| formula | method | Mn spin moment [Bohr magnetons] | experiment |
|---|---|---|---|
| orthorhombic bixbyite manganese(III) oxide | DFT (PBE) | 3.16 | ordered moment = 3.3 μB (for Mn, 2 K, neutron powder diffraction) |
| half-Heusler MnIrSn | rVV10 | 3.46 | - |